YSb (Fm-3m, 8 atoms per cell, single crystal, 293 K, single-crystal X-ray diffraction) | experimental | volume of the conventional unit cell 234.3 Å³, or 29.29 Å³ per atom
Li2ZnBr4 (Pnma, 28 atoms per cell, diffraction) | experimental | volume of the conventional unit cell 694.1 Å³, or 24.79 Å³ per atom
C18H12CrF6 (P-1, Z = 1, 293 K, diffraction) | experimental | volume of the conventional unit cell 398.9 Å³, or 10.78 Å³ per atom
USi2 (P6/mmm, 3 atoms per cell, X-ray diffraction) | experimental | volume of the conventional unit cell 54.12 Å³, or 18.04 Å³ per atom
Co2B (CuAl2 type, I4/mcm, 12 atoms per cell, X-ray powder diffraction) | experimental | volume of the conventional unit cell 106.2 Å³, or 8.85 Å³ per atom
Na2CaMgP2O8 (P21/c, 56 atoms per cell, diffraction) | experimental | volume of the conventional unit cell 633.8 Å³, or 11.32 Å³ per atom
GdSb (Fm-3m, 8 atoms per cell, diffraction) | experimental | volume of the conventional unit cell 240.3 Å³, or 30.04 Å³ per atom
Sr3SnO (perovskite type, Pm-3m, 5 atoms per cell, X-ray diffraction) | experimental | volume of the conventional unit cell 134.2 Å³, or 26.84 Å³ per atom
Zn11Co2 (I-43m, Z = 4, single crystal, 293 K, single-crystal X-ray diffraction) | experimental | volume of the conventional unit cell 720.6 Å³, or 13.86 Å³ per atom
KAgO (I4/mmm, Z = 8, diffraction) | experimental | volume of the conventional unit cell 537.6 Å³, or 22.40 Å³ per atom
Y2Ru2O7 (Fd-3m, 88 atoms per cell, X-ray powder diffraction) | experimental | volume of the conventional unit cell 1043 Å³, or 11.86 Å³ per atom
Hg3AsS4Br (P63mc, 18 atoms per cell, single crystal, 293 K, single-crystal X-ray diffraction) | experimental | volume of the conventional unit cell 447.7 Å³, or 24.87 Å³ per atom
ZrS (NaCl type, Fm-3m, 8 atoms per cell, 298 K) | experimental | volume of the conventional unit cell 136.8 Å³, or 17.10 Å³ per atom
H9C3SNO3 (P212121, 68 atoms per cell, 295 K, diffraction) | experimental | volume of the conventional unit cell 593.8 Å³, or 8.73 Å³ per atom
BNi3 (Pnma, Z = 4, polycrystal, 293 K, Guinier powder X-ray diffraction) | experimental | volume of the conventional unit cell 151.8 Å³, or 9.48 Å³ per atom
Rb2GeF6 (trigonal, P-3m1, 9 atoms per cell) | experimental | volume of the conventional unit cell 140.5 Å³, or 15.61 Å³ per atom
CaRuO3 (Pnma, 20 atoms per cell, synchrotron powder X-ray diffraction) | experimental | volume of the conventional unit cell 227.1 Å³, or 11.36 Å³ per atom
Co2MnSi (L2_1 Heusler, Fm-3m, Z = 4, powder X-ray diffraction) | experimental | volume of the conventional unit cell 179.4 Å³, or 11.21 Å³ per atom
CuH18C4N10Cl2O2 (P-1, Z = 2, diffraction) | experimental | volume of the conventional unit cell 720.7 Å³, or 9.74 Å³ per atom
Co3O4 (spinel, Fd-3m, Z = 8) | experimental | volume of the conventional unit cell 524.8 Å³, or 9.37 Å³ per atom
ZrNCl (R-3m, hexagonal axes, 18 atoms per cell, single crystal, single-crystal X-ray diffraction) | experimental | volume of the conventional unit cell 311.4 Å³, or 17.30 Å³ per atom
CeOCl (PbFCl type, P4/nmm, 6 atoms per cell) | experimental | volume of the conventional unit cell 113.7 Å³, or 18.95 Å³ per atom
Cs4PbBr6 (R-3c, hexagonal axes, 66 atoms per cell, diffraction) | experimental | volume of the conventional unit cell 2828 Å³, or 42.84 Å³ per atom
PbTe (Fm-3m, 8 atoms per cell, X-ray powder diffraction) | experimental | volume of the conventional unit cell 269.7 Å³, or 33.71 Å³ per atom
Ca3Al2Si3O12 (Ia-3d, Z = 8, diffraction) | experimental | volume of the conventional unit cell 1665 Å³, or 10.40 Å³ per atom
TlHgAsS3 (Cmce, 48 atoms per cell, diffraction) | experimental | volume of the conventional unit cell 1201 Å³, or 25.02 Å³ per atom
LuMnO3 (hexagonal, LuMnO3 type, P63cm, Z = 6, prepared at 1400 °C, air-quenched) | experimental | volume of the conventional unit cell 358.3 Å³, or 11.94 Å³ per atom
YMnO3 (orthorhombic perovskite, paraelectric, Pnma, 20 atoms per cell, single crystal, 50 K, Pbnm setting, single-crystal synchrotron x-ray diffraction) | experimental | volume of the conventional unit cell 224.2 Å³, or 11.21 Å³ per atom
ZrO2 (cubic fluorite, Fm-3m, Z = 4, extrapolated to 0 K) | experimental | volume of the conventional unit cell 131.9 Å³, or 10.99 Å³ per atom
KTe2O6 (C2/m, 72 atoms per cell, diffraction) | experimental | volume of the conventional unit cell 1032 Å³, or 14.34 Å³ per atom
LaCu2Mg (ZrPt2Al type, P63/mmc, Z = 2) | experimental | volume of the conventional unit cell 167.6 Å³, or 20.95 Å³ per atom
Lu8C3ClO25 (P63, Z = 2, 293 K, diffraction) | experimental | volume of the conventional unit cell 1092 Å³, or 14.76 Å³ per atom